First-principles data

[hybrid DFT (HSE06)] MgS (space group P42/mnm): incompressibility = 55 GPa; vs experimental value: MgS (Fm-3m): bulk modulus = 78.9 GPa (powder, high-pressure equation of state)